DFT results

We ran rev-vdW-DF2 on Se [R-3m] and found that its atomic volume is 26 Å3/atom. As measured, Se (P21/c) has a volume of 28.47 Å³/atom (173 K, diffraction). We ran r2SCAN on Zr3GeCN [P-3m1, #164] and found that its Zr 4d orbital occupancy per atom is 2.8, its occupied Zr 4d band center relative to the Fermi level is -3.20 eV, its Ge 4s orbital occupancy per atom is 1.5, its occupied Ge 4s band center relative to the Fermi level is -8.74 eV, its Ge 4p orbital occupancy per atom is 2.8 and its occupied Ge 4p band center relative to the Fermi level is -2.88 eV. We ran r²SCAN with HSE06 band edges on O-site N (N_O) in dolomite-type CaSn(BO3)2 and found that its number of unpaired electrons (q = +2) is 1, its number of unpaired electrons (q = +1) is 0.00, its number of unpaired electrons (q = 0) is 1 and its number of unpaired electrons (q = -1) is 0.00. We ran r²SCAN with HSE06 band edges on Sb-site O (O_Sb) in Zr2Pt2GaSb [I-42d, #122] (remark: further charges may be stable) and found that its number of unpaired electrons (q = 0) is 1, its number of unpaired electrons (q = -1) is 0.00, its number of unpaired electrons (q = -2) is 1 and its number of unpaired electrons (q = -3) is 0.00.